In the laboratory, NaMg3Al6B3Si6O27(OH)4 (dravite (tourmaline), R3m, hexagonal axes, Z = 3, 298 K, X-ray diffraction) shows a cell volume of 1590 Å³. In the laboratory, La3Sn13Rh4 (Pm-3n, Z = 2, diffraction) shows a cell volume of 925.4 Å³. In the laboratory, Tl3BSe3 (P21/m, Z = 2, diffraction) shows a cell volume of 380.5 Å³. According to lab measurements, CaAs2O6 (P-31m, 9 atoms per cell) has a cell volume of 102 Å³.